Computed values

formula  symmetry  case  functional  bulk resistivity at room temperature [μΩ·cm]  measured
fluorite-type CoSi2  -  external pressure of 4 GPa  PBEsol  8.5  CoSi2 (Fm-3m) at ambient pressure: resistivity = 15 μΩ cm (single crystal, 298 K, high residual resistivity from defects)
B2 PdCu  Pm-3m  +1.5% biaxial strain in the (110) plane  PBEsol  4.8  unstrained PdCu (Pm-3m): resistivity = 5.48 μΩ cm (polycrystal, 295 K, resistometry)
Nb2CIn MAX phase  P63/mmc  -  PBEsol  20.7  -
MoNTa  R3m, No. 160  -  PBEsol  32.8  -
BTeZr2  P6_3/mmc, No. 194  -  PBEsol  34.2  -
InLaPd2  P6_3/mmc, No. 194  -  r2SCAN  20.1  -
niggliite (PtSn)  -  -  PBEsol  7.6  -
Bi2K  Fd-3m, No. 227  -  PBEsol  26.9  -
alpha-CTa2  P-3m1, No. 164  (0001) in-plane biaxial strain of -3.6%  r2SCAN  12.8  unstrained CTa2 (P-3m1): resistivity = 49 μΩ cm (293 K)
AlB2-type B2Lu  -  -  r2SCAN  10.2  -
C2TaZr  P4/mmm, No. 123  -  r2SCAN  20.5  -
K5Li5Sb2  P3m1  -  r2SCAN  12.5  -
B2Ho  P6/mmm, No. 191  -  r2SCAN  14.1  -
Sr2CuZnSi2  P-6m2  -  PBEsol  18.7  -
rock-salt CTa  -  external pressure of 5 GPa  PBEsol  13.9  CTa (NaCl type, Fm-3m) at ambient pressure: resistivity = 30 μΩ cm
CuRu3  P-6m2, No. 187  -  PBEsol  9.6  -
B2 AlRh  -  external pressure of 4.5 GPa  PBEsol  4.0  -
H2LiPd  P4/mmm, No. 123  -  r2SCAN  6.8  -
B2 AlCo  -  -  PBEsol  3.8  resistivity = 14 μΩ cm (295 K)
SiTa2  I4/mcm, No. 140  -  PBEsol  37.3  resistivity = 124 μΩ cm (293 K)
NbTiMo2  Cmmm  on the lattice of NbWMo2  PBEsol  16.3  -
AgAu  P3m1  -  r2SCAN  3.0  -
CuLiP  P4/nmm, No. 129  -  r2SCAN  13.1  -
InAu2Sb  P-6m2  -  PBEsol  14.2  -
MoNb2Ru  P4/mmm, No. 123  -  PBEsol  13.0  -
NbMo2  I4/mmm  -  r2SCAN  4.5  -
alpha-Ti  -  (0001) in-plane biaxial strain of -2.4%  PBEsol  45.9  unstrained Ti (P63/mmc): resistivity = 42 μΩ cm (293 K, handbook value)
shandite-type Ni3S2Sn2  R-3m, No. 166  -  PBEsol  42.7  resistivity = 40 μΩ cm (polycrystal, 98% dense, 300 K, Linseis LSR3-800)
CsCl-type AgLi  -  -  r2SCAN  7.6  -
YCuSi  P63/mmc  -  r2SCAN  45.7  -
rock-salt CTi  Fm-3m, No. 225  -  PBEsol  12.5  resistivity = 68 μΩ cm (295 K, handbook value)
AlBeScSi2  P3m1, No. 156  -  r2SCAN  26.2  -